crystal & space group & case & theory & remark & result & lab value \\
\hline
TaMo15 & Pm-3m & +1.5% biaxial strain in the (001) plane & EAM (force field) & - & atomic volume 16.0 A^3/atom & - \\
C₂H₁₃B₁₁KNO & C2/m & at 300 K & r2SCAN+rVV10 & - & frequency at which the normalised accumulated lattice thermal conductivity reaches 50% 39 cm^-1; frequency at which the normalised accumulated lattice thermal conductivity reaches 90% 94 cm^-1 & - \\
KIn₂UCl₈ & P2/m & - & r2SCAN+rVV10 & - & effective density of states for holes at T = 300 K 6e+20 cm⁻³; energy separation to the next valence band of the same spin 0.21 eV; absolute energy difference between the majority- and minority-spin VBMs 0.00 eV & - \\
Ga4SiO8 & C2/m & - & r2SCAN & without LO-TO splitting & highest Γ-point phonon frequency 870 cm^-1 & - \\
AlB2-type MgB₂ & - & - & HSE06 & - & bulk elastic modulus 154 GPa & bulk modulus = 143.9 GPa (ceramic, resonant ultrasound spectroscopy) \\
BaSnS₂ & P2₁/c & neutral missing Ba atom, Ba-rich & r2SCAN+rVV10 & - & change in total magnetization 0.0 μB & - \\
P-3m1 Nd2O2S(01-11) on Fd-3m Ge(100), fit 2 & - & - & r2SCAN+rVV10 with HSE06 band edges & 4f levels left out & valence-band edge of Nd₂O₂S above that of Ge -3.02 eV; conduction-band edge of Nd₂O₂S above that of Ge 0.204 eV & - \\
InAl₄N₂As₃ & R3m & on the lattice of InGa4N2As3 & revTPSS & - & density of states within about 0.2 eV of the Fermi energy 0.074 states/eV per atom & - \\
ZrCuZnSn & Pmmm & - & r2SCAN & - & bulk elastic modulus 112 GPa & - \\
CaLaMg₁₇ & R3m & - & r2SCAN & - & average volume of calcium atoms by Bader partitioning 18.4 Å³; average volume of lanthanum atoms by Bader partitioning 30.8 Å³; average volume of magnesium atoms by Bader partitioning 17.8 Å³ & - \\
YCu₃Sb₃ & P6₃/m & - & r2SCAN+rVV10 & - & energy relative to competing phases 55 meV/atom; N(E_F) 0.26 per eV per atom & - \\
alpha-quartz GeO2 & P3121 & O vacancy & r2SCAN & - & metastable double donor level (+1/+2) above E_v 2.24 eV; metastable donor level (0/+1) above E_v 1.00 eV & - \\
MgZr₂Cu₆ & P6/mmm & - & r2SCAN & - & single-crystal elastic constant C11 197 GPa; single-crystal elastic constant C12 110 GPa; single-crystal elastic constant C13 83.3 GPa; single-crystal elastic constant C33 112 GPa; single-crystal elastic constant C44 34.8 GPa & - \\
cubic Sc₂O₃ & Ia3̄ & pair made of a N-for-O substitution and a missing O atom & HSE06 & at or just beyond a band edge in HSE06 & double acceptor level (-2/-1) above E_v 5.70 eV; double acceptor level (-2/-1) below E_c -0.01 eV & - \\
Ca3Mg5F16 & C2/c & - & r2SCAN+rVV10 & - & shear modulus 48 GPa; Young's modulus of elasticity 124 GPa & - \\
NaCl-type NaBr & - & +1% uniaxial strain along [110] & PBEsol & - & lowest zone-center optical phonon frequency (negative if imaginary) 134.1 cm^-1 & - \\